DFT results

| Crystal | Symmetry | System | Method | Remark | Result | experiment |
|---|---|---|---|---|---|---|
| Ag2MnWO6 | R3 | - | DFT-PBEsol | - | highest spin moment of any atom 2.669 μ_B; median photon energy hν for optical transitions 3.582 eV | - |
| cotunnite-type Cl2Eu (010) surface | - | 4.4 Å thick film | DFT-PBEsol | - | highest spin moment of any atom 6.872 μ_B | - |
| Cs2I6Ru | Fm-3m, cubic | fixed Rb2RuI6 cell | DFT-PBEsol | - | highest spin moment of any atom 1.212 μ_B | - |
| As10B24HgP10Sb5 | C2, monoclinic | - | hybrid DFT (HSE06) | doubtful | highest spin moment of any atom 0.000 μ_B | - |
| CeRbS2 | R-3m, rhombohedral | +2.4% uniaxial strain parallel to [1-100] | hybrid DFT (HSE06) | - | highest spin moment of any atom 0.985 μ_B; elastic strain energy 3.361 meV/atom; uniaxial stress (tension positive) 1.611 GPa | - |
| MnSiO3 | Pmma | - | DFT (r2SCAN) | not the ground state | highest spin moment of any atom 4.518 μ_B | - |
| CuO3Si | Pmma, orthorhombic | -3% uniaxial strain parallel to [010] | LDA+U | not the ground state | highest spin moment of any atom 0.691 μ_B | - |
| Cs2F7KMn2 | I4/mmm, tetragonal | - | PBE+U | - | highest spin moment of any atom 4.660 μ_B | - |
| CoCuMo6 | Pm-3, cubic | - | hybrid DFT (HSE06) | doubtful | highest spin moment of any atom 2.249 μ_B | - |
| PtSe6SnV | Cm, monoclinic | opposite spins on successive (001) layers | HSE06+D3(BJ) | - | highest spin moment of any atom 1.865 μ_B | - |
| Ba2LaRuO6 | R-3 | - | mBJ | - | highest spin moment of any atom 2.116 μ_B | Ba2LaRuO6 (P-1): ordered moment = 1.96 μB (powder, for Ru, neutron diffraction) |
| AcCuO6Te | P312, trigonal | - | DFT (r2SCAN) | - | highest spin moment of any atom 1.030 μ_B | - |